RuNbAs (F-43m) by HSEsol => formation energy -0.73 eV per atom
GaCuP2Cl4 (Ccce) by r2SCAN+rVV10 => electron mass within layers 12 m_e, electron density of states mass 8.9 m_e, effective density of conduction states at 300 K 6.6e+20 per cm³, distance to the next conduction band 0.00 eV, hole mass 39 m_e, hole mass within layers 40 m_e
MgInO(BO3) (Pnma) by a hybrid's calculation of manganese's light (HSE06 ΔSCF on r2SCAN+U's structure, scaled to measurement) => energy of Mn²⁺'s emission 1.89 eV
V2WS2Se4 (P3m1), ferromagnetic (11-20) planes stacked antiferromagnetically by rev-vdW-DF2 => net magnetic moment 0.00 μB per atom
beta-NbBiO4(001), O termination above Bi by r2SCAN => tensile surface stress averaged over directions 1.0 N/m
AgPd6Fe (Fm-3m), double counting: fixed, bands: r2scan, kelvin: 600 by r2SCAN+DMFT at 600 K with a fixed double counting, paramagnetic => paramagnet's gap by DMFT 0.0 eV, paramagnet's largest lasting local moment along one axis by DMFT 3.13 μB, largest instantaneous local moment along one axis by DMFT 3.23 μB
alpha-Al2O3 (R-3c), Ca incorporated on the Al sublattice adjacent to F incorporated on the O sublattice (Ca(Al)–F(O)) by r2SCAN => lowest energy found relative to the nearest pair (charge 0, 3.22 Å apart) 0.50 eV, lowest energy found relative to the nearest pair (charge 0, 3.43 Å apart) 0.55 eV, lowest energy found relative to the nearest pair (charge 0, 3.56 Å apart) 0.54 eV, lowest energy found relative to the nearest pair (charge 0, 3.86 Å apart) 0.42 eV, lowest energy found relative to the nearest pair (charge 0, 4.16 Å apart) 0.19 eV, lowest energy found relative to the nearest pair (charge 0, 4.33 Å apart) 0.44 eV
LiAlSi2O6 (C2/c) by r2SCAN => elastic constant (C44) 104 GPa, elastic constant (C55) 104 GPa, elastic constant (C66) 83.3 GPa, elastic constant (C15) 33.5 GPa, elastic constant (C25) 2.0 GPa, elastic constant (C35) -15.8 GPa
Zn2Ag3F8 (C2/m) by r2SCAN => hole mass (at 9° from the normal to the bc plane) 2.8 m_e, hole mass (along b) 2.9 m_e, hole mass (at 9° from c) 19 m_e
Sn3Rh4MnSr2 (P-4m2) by r2SCAN => mean Bader basin volume (Sr) 18.6 Å³, mean Bader basin volume (Mn) 15.1 Å³, mean Bader basin volume (Rh) 24.0 Å³, mean Bader basin volume (Sn) 22.3 Å³
ZrPt2Ge (Cmcm) by r2SCAN => bulk modulus 195 GPa
K3AlH6 (P21/c) by r2SCAN => net magnetic moment 0.00 μB per atom
LaMgFeSnO6 (Pc) by r2SCAN+U => volume 11.8 Å³ per atom
La2Zr2O7(110) [Fd-3m] on CsAuCl3(112) [I4/mmm] by r2SCAN+rVV10 with HSE06 band edges => valence offset (film less substrate) -0.338 eV, conduction offset (film less substrate) 4.37 eV
ThSrAs2 (Fd-3m) by r2SCAN+rVV10 => volume 29.3 Å³ per atom
α-MnAs by r2SCAN+D4 => net magnetic moment 1.81 μB per atom [observed: saturation moment per atom = 1.7 μB (NiAs type, extrapolated to 0 K, magnetization)]